formula; space group; system; expt.; functional; remark; result
ZnPt3Ni4; Pmma; -; -; r2SCAN meta-GGA; -; "zz component of the Zn electric-field-gradient tensor in its principal axis system 2.45 ×10²¹ V/m²; η of the EFG at Zn 0.01; Zn NQCC (absolute value) 7.24 MHz; maximum zinc nuclear quadrupole resonance (NQR) frequency 2.17 MHz"
AlSr2O3Cl; P4/nmm; -; -; r2SCAN meta-GGA; -; effective mass of electrons 0.62 m_e
SnRuLu; P4/nmm; -; -; r2SCAN meta-GGA; -; volume per atom 21.8 Å³ per atom
Co4Fe4Si3; I-4m2; -; -; r2SCAN meta-GGA; -; K0 222 GPa
In7Y; Fm-3m; -; -; anisotropic Eliashberg theory in r²SCAN; -; anisotropic Eliashberg Tc with the r2SCAN functional (incl. SOC correction, if any) 3.1 K
Rh4InLiO8; F-43m; CB electrons; -; r²SCAN+SOC; The undoped crystal's own electrons and holes change the coefficient by 10 μV/K or more up to 10¹⁸ per cm³ at 900 K, and the second set's often at heavier doping and lower temperature too. Those values hang on the gap, and on giving electrons and holes the same relaxation time. r2SCAN usually makes a gap too narrow. HSE06 gives these bands a gap of 2.36 eV; "900 K Seebeck coefficient when doped to 1e+18 carriers per cubic centimeter -503 μV/K; 900 K Seebeck coefficient when doped to 1e+19 carriers per cubic centimeter -448 μV/K; 900 K Seebeck coefficient when doped to 1e+20 carriers per cubic centimeter -263 μV/K; 900 K Seebeck coefficient when doped to 1e+21 carriers per cubic centimeter -100 μV/K"
NiMg30CaO32; P4/mmm; -; -; r²SCAN+U; -; "effective DOS Nv (T = 300 K) 2.2e+20 cm⁻³; valence-band separation Ev1 − Ev2 within the VBM spin channel 0.05 eV; energy separation between the spin-up and spin-down valence-band maxima 0.44 eV"
ordered Ga0.6Al0.4P0.2As0.8; R3m; ε_[11-20] = -2.4%, uniaxial; -; DFT (PBEsol); -; lowest optical phonon frequency at Γ (imaginary shown as negative) 44.31 cm^-1
ZrCuKS3; Cmcm; -; -; r2SCAN meta-GGA; -; "zz component of the K electric-field-gradient tensor in its principal axis system -0.96 ×10²¹ V/m²; η of the EFG at K 0.98; K NQCC (absolute value) 1.40 MHz; maximum potassium nuclear quadrupole resonance (NQR) frequency 0.805 MHz; zz component of the Cu electric-field-gradient tensor in its principal axis system 0.70 ×10²¹ V/m²; η of the EFG at Cu 0.20"
RuFeY; Imma; -; -; r2SCAN meta-GGA; -; "Ru NQCC (absolute value) 71.1 MHz; maximum ruthenium nuclear quadrupole resonance (NQR) frequency 21.3 MHz"
FeTeS; Pmn21; -; -; r2SCAN meta-GGA; -; heat of formation -0.20 eV per atom
PbSnSrTe3; Imm2; -; -; r²SCAN+SOC; -; heat of formation -0.87 eV per atom
MgCaK2P2; Ibam; -; -; HSE06 hybrid DFT; -; computed VBM–CBM gap 2.31 eV
ordered Ga0.25Al1.75O3; R-3; small electron polaron; -; r2SCAN meta-GGA; -; "polaron stabilization energy 0.56 eV; Ec − Et 2.49 eV; lattice deformation energy 1.93 eV"
BiBa4PO; I4mm; -; -; HSE06+SOC; -; "undoped Seebeck coefficient at 600 K -41 μV/K; undoped Seebeck coefficient at 900 K -46 μV/K"
dimolybdenum carbide (Mo2C); P-3m1; -; Mo2C (hexagonal, P63/mmc): formation enthalpy = -11 kcal/mol; r2SCAN meta-GGA; -; heat of formation -0.11 eV per atom
CuPd2Br6; C2/c; -; -; r²SCAN+U+rVV10; -; "avg. Bader charge (Cu) 0.72 e; avg. Bader charge (Pd) 0.50 e; avg. Bader charge (Br) -0.29 e"
BaAgC2O6; C2/c; -; -; r2SCAN meta-GGA; -; "average QTAIM atomic volume of Ag 16.6 Å3; average QTAIM atomic volume of Ba 22.8 Å3; average QTAIM atomic volume of C 3.0 Å3; average QTAIM atomic volume of O 14.0 Å3"
SnGe4C; P3m1; -; -; DFT (PBEsol); -; heat of formation 0.53 eV per atom
FeCoCaF6; P42nm; -; -; r²SCAN+U and HSE06; signs depend on the cell's orientation; "piezoelectric stress coefficient e15 0.10 C/m²; piezoelectric stress coefficient e31 0.00 C/m²; piezoelectric stress coefficient e33 0.02 C/m²"
ordered CuGa0.5Al0.5; C2/m; -; -; DFT (PBEsol); -; K0 116 GPa
ordered YAs0.8P0.2; I4/m; -; -; r2SCAN meta-GGA; -; density of states at the Fermi level 0.075 per eV per atom
cesium tetraazidopalladate(II) (Cs2Pd(N3)4); P21/c; P dopant on a N site, defect on 4e at 0.16, 0.68, 0.63, at the chemical potentials of the phases the host would decompose to; -; r²SCAN with HSE06 band edges; further charges may be stable; "formation energy at the VBM for charge state +1 1.35 eV; formation energy at the VBM for charge state 0 2.26 eV; formation energy at the VBM for charge state -2 8.67 eV"
Mn2LaSr3O8; Amm2; -; -; r²SCAN+U; -; volume per atom 13.2 Å³ per atom
ordered Cu3Ta0.5Nb0.5Se4; F-43m; Pr dopant on a Cu site, at the defect's most favorable μ limit; -; r²SCAN with HSE06 band edges; further charges may be stable; defect formation energy at mid-gap 3.12 eV
cubic TiN (100) grown on rhombohedral InF3 (01-12); -; -; -; r²SCAN+rVV10; this method failed a lab check: work of separation; separation work 1.25 J m-2
InAu4Lu; Cmmm; -; -; r²SCAN+SOC; -; electronic density of states near the Fermi level (within about 0.2 eV) 0.320 states/eV per atom
Zn3IrNi2La3; P-62m; -; -; r2SCAN meta-GGA; -; "Ir 5d electron count per atom (filled states) 8.4; centre of gravity of the occupied Ir 5d states with respect to the Fermi energy -2.35 eV; Zn 3d electron count per atom (filled states) 9.9; centre of gravity of the occupied Zn 3d states with respect to the Fermi energy -7.19 eV"
AlZn2SrGe; Imm2; -; -; r2SCAN meta-GGA; -; "reflectivity for light of wavelength 450 nm 58 %; reflectivity for light of wavelength 550 nm 51 %; reflectivity for light of wavelength 633 nm 46 %; reflectivity for light of wavelength 650 nm 46 %"
CaNi2O4; C2/c; -; -; r²SCAN+U; -; "single-crystal elastic constant C44 61.2 GPa; single-crystal elastic constant C55 59.3 GPa; single-crystal elastic constant C66 76.5 GPa; single-crystal elastic constant C15 8.2 GPa; single-crystal elastic constant C25 10.1 GPa; single-crystal elastic constant C35 -9.5 GPa"
Ag2RbSbS4; P3221; -; volume = 26.49 Å³/atom (diffraction); BLYP; it relaxed far from the starting structure; volume per atom 32.0 Å³ per atom
La4SbTe3; I4/mmm; -; -; r²SCAN+rVV10; -; "reflectivity for light of wavelength 450 nm 25 %; reflectivity for light of wavelength 550 nm 21 %; reflectivity for light of wavelength 633 nm 22 %; reflectivity for light of wavelength 650 nm 21 %"